GaAl2N3 (No. 44) by r2SCAN -> lowest optical phonon at the zone centre (negative if imaginary) 220.5 cm⁻¹, mean electronic relative permittivity 4.608, long-wavelength refractive index (mean over directions) 2.147; vs expt.: GaAl2N3 (alloy, P63mc): refractive index = 2.174 (film, in the basal plane, prism coupling at 632.8 nm)
gadolinium chromium borate (No. 155), evaluated at temperature T = 300 K by r2SCAN+U -> frequency below which heat is carried (50%) 86 cm-1, frequency below which heat is carried (90%) 258 cm-1
ScZrRhIr (No. 216) by r2SCAN -> states at the Fermi level per eV per atom of its element (Sc 3d) 0.33, states at the Fermi level per eV per atom of its element (Zr 4d) 0.60, states at the Fermi level per eV per atom of its element (Rh 4d) 0.75, states at the Fermi level per eV per atom of its element (Ir 5d) 0.42
ordered CsSn0.5Ge0.5I3 (No. 160), superlattice period 2 + 2 by PBEsol -> density 4.712 g/cm³, mean distance to the nearest neighbour 3.200 Å, lattice constant a 8.461 Å, lattice constant c 41.56 Å, mean distance from Ge to its 3 nearest neighbours 2.912 Å, mean distance from Sn to its 3 nearest neighbours 3.041 Å
ZrTiSi (No. 129) by PET-OMat-S (machine-learned potential) -> volume 17.7 Å³/atom
TiSnO4 (No. 109), Nb_Ti center by HSE06 (remark: further charges may be stable) -> transition level above valence band (+1/0) 3.08 eV, transition level below conduction band (+1/0) 0.36 eV
IrSn contact to GaP(100) by r2SCAN with HSE06 band edges (remark: this method failed its lab check) -> electron barrier 1.24 eV, hole barrier 0.99 eV
Ba2SrCaAu (No. 123) by r2SCAN -> wavelength (dip in reflectance) 420 nm, reflectance (dip in reflectance) 43 %
half-Heusler lithium zinc nitride by r2SCAN -> elastic constant (C11) 299 GPa, elastic constant (C12) 44.1 GPa, elastic constant (C44) 78.4 GPa
B20 ruthenium monosilicide by r2SCAN -> volume 13.0 Å³/atom
Rb3CeU2O9 (P3m1) by r2SCAN+U -> magnetisation 0.047 T
KAgUS3 (P21/m) by r2SCAN+rVV10 -> volume 25.6 Å³/atom
Ti8Cr4InSn3 (No. 215), double counting: fixed, bands: pbesol, kelvin: 600 by PBEsol+DMFT at 600 K with a fixed double counting -> magnetic ions' share of the states at the poorer edge of the gap by DMFT, taken as 0 if there is no gap or a wide band sets it 0.00 %
amorphous Nb2O5, S_O center, site average, Fermi energy at the valence band edge, μ from orthorhombic solid S8 and O2 molecules by r2SCAN (remark: the same calculation in HSE06 failed its lab check; a learned potential made the glass) -> formation energy (charge +2) -0.64 eV, formation energy (charge +1) 1.84 eV, formation energy (charge 0) 3.09 eV, formation energy (charge -1) 6.24 eV
Si0.53125Ge0.4375Sn0.03125/Ge0.96875Sn0.03125 on Ge(001) by HSE06 with spin–orbit coupling -> electron barrier from the first layer into the second 0.289 eV, hole barrier from the first layer into the second -0.360 eV, calculated first layer's gap 0.684 eV, calculated second layer's gap 0.614 eV
AgPtIrO6 (No. 163) by r2SCAN -> mean on site force constant (Ag) 104 N/m, mean on site force constant (Pt) 629 N/m, mean on site force constant (Ir) 647 N/m, mean on site force constant (O) 218 N/m